Computed values

When Dy2S3 (Pnma) is measured, a = 7.282, b = 3.878, c = 15.14 Å (295 K, powder X-ray diffraction, on the paper's own axes). GGA-PBEsol predicts that Dy2S3 (Pnma) has a cell length a of 7.184 Å, a b-axis lattice constant of 3.839 Å and a unit-cell edge length c of 14.961 Å.

r²SCAN gives Ni5ScB2 (Immm) an elastic tensor component C11 of 286 GPa, an elastic tensor component C12 of 167 GPa, an elastic tensor component C13 of 171 GPa, an elastic tensor component C22 of 364 GPa, an elastic tensor component C23 of 148 GPa and an elastic tensor component C33 of 300 GPa.

r2SCAN+rVV10 gives PaHgK2I6 (R3) a m_e* of 17.00 mₑ.

GW (G0W0@r2SCAN) gives Zn2CdMg2Te5 (I-4m2) a calculated direct gap E_g^dir of 2.70 eV, a Z_VBM of 0.78, a QP weight at the CBM of 0.80, a calculated band gap with SOC of 2.45 eV and a calculated lowest direct bandgap including spin-orbit interaction of 2.45 eV.

r²SCAN predicts that Y3Fe2Ni7 (R-3m) has a relative change in magnetic moment per unit volumetric strain, (dM/M)/(dV/V) of 0.90 and an incompressibility K of 131 GPa.

r²SCAN predicts that MoCu2O5 (C2/m) (300 K) has a κ_lat (a axis) of 2.2 W/m·K, a lattice thermal conductivity κ_l in the b direction of 1.3 W/m·K and a c-axis phonon thermal conductivity k_ph of 1.3 W/m·K.

r2SCAN+rVV10 predicts that a cubic YB12(110)/hexagonal V2AlC(0001) stack, fit 2 has a work per unit area to separate the interface into two free surfaces of 5.17 J m⁻², a minimum distance across the interface d_min of 1.98 Å and a contact potential across the interface of 0.421 eV.

r2SCAN+rVV10 gives HfCs2Br5I (I4mm) a mean atomic volume of 36.4 Å³ per atom.

As measured, AlAgS2 (I-42d) has a band gap of 3.13 eV (single crystal, room-temperature gap). DD-RSH-CAM predicts that AlAgS2 (R-3m) has a calculated direct band gap of 3.292 eV.

r²SCAN predicts that Ni5Mn (P4/mmm) has an average QTAIM charge of Mn of 0.50 e and an average QTAIM charge of Ni of -0.10 e.

HSE predicts that WCoCa2O6 (C2/m) has a size of the largest magnetic moment inside any cobalt atomic sphere of 2.62 Bohr magnetons.

r2SCAN with HSE06 band edges gives the interface between Nb3Ga2 and InAs(100) (remark: this method failed its lab check) a φ_Bn of -0.41 eV and a φ_Bp of 0.66 eV.

r²SCAN gives ZnIrRhY2 (Imm2) a bulk elastic modulus of 122 GPa.

r2SCAN+U+rVV10 gives TiRbCl4 (C2/c) a m(Ti) of 0.82 Bohr magnetons.

r2SCAN+rVV10 predicts that melt-quenched amorphous Y2O3-HfO2-ZrO2 (molar ratio 24.2:38.5:37.3) (remark: a learned potential made the glass) has a Cahill-Pohl lower limit to the thermal conductivity at room temperature of 0.96 W/m·K, a high-temperature k_min from the Cahill model of 1.1 W/m·K, a v_L of 5.32 km/s and a S-wave velocity of 2.73 km/s.

HSE gives V3KF9 (Amm2) a calculated E_g (one spin channel) of 8.51 eV.

r²SCAN predicts that CrInLa3S7 (P1) has a La phonon band center of 102 1/cm, an In phonon band center of 131 1/cm, a Cr phonon band center of 164 1/cm and a S phonon band center of 221 1/cm.

r2SCAN+U gives Ce3CI5 (P-1) a VB1–VB2 splitting in the spin channel of the VBM of 1.14 eV.

r²SCAN predicts that Pt2Ru (Cmcm) has a formation energy per atom of 0.02 eV/atom.

HSE predicts that Rb3Sc2InS6 (C2/m) has a calculated direct gap E_g^dir of 3.10 eV and a calculated band gap with SOC of 2.78 eV.

GGA-PBEsol predicts that Ta10IrPd (P-1) has a near-Fermi-level density of states (DOS, window half-width ≈ 0.4 eV) of 0.671 states/eV per atom, a VRH shear modulus G of 82.15 GPa, a modulus of elasticity (Hill average) of 220.0 GPa, a highest zone-center phonon frequency of the computed cell of 191.2 1/cm, an energy relative to the composition-weighted average of Ta5Pd and Ta5Ir in their C2/m forms of -2.421 meV per atom and a Poisson's ratio (Voigt–Reuss–Hill average) of 0.339.

r2SCAN+rVV10 with HSE06 band edges gives tetragonal BiOF(001) on top of orthorhombic GeAsSe(001) a valence band discontinuity ΔE_v (positive if higher in BiOF) of -1.19 eV.

r²SCAN predicts that Y5Ge3 (I4/mcm) has a plasma frequency of 1.65 eV, an rms electron group velocity at E_F of 2.07 ×10⁵ m/s, a ρ·λ of 42.8 ×10⁻¹⁶ Ω m², a lowest free-carrier plasma energy of 1.65 eV, a plasma frequency along the direction where it is highest of 1.66 eV and a ρλ product along the best axis of 41.7 ×10⁻¹⁶ Ω m².

r²SCAN gives KHC3O2 (P21/c) a square root of the a-axis mean-square displacement of K at 298 K of 0.162 Å, an rms vibrational amplitude of K in the b direction at 298 K of 0.149 Å, a r.m.s. amplitude of thermal vibration of K along the c-axis at T = 298 K of 0.155 Å, a square root of the a-axis mean-square displacement of H at 298 K of 0.241 Å, an rms vibrational amplitude of H in the b direction at 298 K of 0.193 Å and a r.m.s. amplitude of thermal vibration of H along the c-axis at T = 298 K of 0.166 Å.

r²SCAN gives BiAuCa2 (Fm-3m) (under biaxial strain of -2.25% in the (001) plane, other dimensions fixed) an energy relative to the unstrained structure of 10.72 meV per atom and an avg. in-plane stress (+ = tension) of -2.942 GPa.

HSE06 + SOC gives mobile electrons in thortveitite-type In2Ge2O7 (C2/m) a Seebeck coefficient at room temperature and a carrier concentration of 1e+18 cm⁻³ of -330 uV/K, a Seebeck coefficient at room temperature and a carrier concentration of 1e+19 cm⁻³ of -149 uV/K and a Seebeck coefficient at room temperature and a carrier concentration of 1e+20 cm⁻³ of -40 uV/K.

HSE06 + SOC predicts that mobile holes (h⁺) in Ca3Si2P4 (P21/c) has a Seebeck coefficient at room temperature and a carrier concentration of 1e+18 cm⁻³ of 451 uV/K, a Seebeck coefficient at room temperature and a carrier concentration of 1e+19 cm⁻³ of 257 uV/K, a Seebeck coefficient at room temperature and a carrier concentration of 1e+20 cm⁻³ of 92 uV/K and a Seebeck coefficient at room temperature and a carrier concentration of 1e+21 cm⁻³ of 33 uV/K.

HSE gives FeNaH3 (P63/mmc) (spin-parallel state) a total magnetic moment per atom of 0.43 μB/atom.

r²SCAN predicts that Sn3Pr5 (I4/mcm) has a mean atomic volume of 31.9 Å³ per atom.

HSE gives TiTaB4 (Pmmm) (1/1 SL) a near-Fermi-level density of states (DOS, window half-width ≈ 0.4 eV) of 0.202 states/eV per atom.

r2SCAN+rVV10 gives Os2La2Cl (P63/mmc) a lanthanum electric field gradient (V_zz) of 2.67 ×10²¹ V/m², a La-site field-gradient asymmetry parameter of 0.00, a La quadrupolar coupling constant C_Q (absolute value) of 13.3 MHz, a highest nuclear quadrupole resonance frequency of lanthanum of 2.85 MHz, a chlorine electric field gradient (V_zz) of -0.41 ×10²¹ V/m² and a Cl-site field-gradient asymmetry parameter of 0.00.

r2SCAN+rVV10 shifted to the HSE06 gap predicts that C14H18N4 (Pc) has a direct-transition absorption onset at α = 1 × 10⁴ cm⁻¹ of 3.67 eV, a calculated optical absorption onset relative to E_g of 0.05 eV, a direct-transition absorption onset at α = 10 × 10⁴ cm⁻¹ of 3.70 eV, a direct absorption coefficient at 589 nm of 0.00 per μm and a maximum theoretical PV efficiency for a 0.5-micrometer-thick absorber (direct absorption only) of 0.6 %.